rock-salt RbI (Fm3̄m) was studied in DFT-r2SCAN, where its mean linear thermal expansion coefficient at 300 K equals 38.83 10⁻⁶/K, its mean Grüneisen parameter at 300 K equals 1.588, its heat capacity at constant pressure at 300 K equals 52.28 J/(mol K) and its entropy at 298.15 K equals 117.20 J/(mol K). When it is measured, the linear thermal expansion coefficient is 41.5 10⁻⁶/K (300 K), the Grüneisen parameter is 1.56 (NaCl structure, from thermal data), the heat capacity is 52.5 J/(mol K) (B1, 298.15 K) and the standard entropy is 118 J/(mol K) (cubic, 298 K).
Within DFT-PBEsol, B1 PbTe is found to have a mean linear thermal expansion coefficient at 300 K of 18.64 10⁻⁶/K, a mean Grüneisen parameter at 300 K of 2.076, a heat capacity at constant pressure at 300 K of 51.10 J/(mol K) and an entropy at 298.15 K of 109.20 J/(mol K). Experimentally, it has a linear thermal expansion coefficient of 19.6 10⁻⁶/K (300 K, X-ray diffraction), a Grüneisen parameter of 2.03 (rocksalt, temperature-independent value, diffraction), a heat capacity of 50.6 J/(mol K) (single crystal) and a standard entropy of 110.1 J/(mol K) (298 K).
Within DFT-PBEsol, tetragonal Cu₂GaBSe₄ (I4̄) is found to have a mean linear thermal expansion coefficient at 300 K of 8.379 10⁻⁶/K, a mean Grüneisen parameter at 300 K of 1.068, a heat capacity at constant pressure at 300 K of 180.96 J/(mol K) and an entropy at 298.15 K of 254.24 J/(mol K).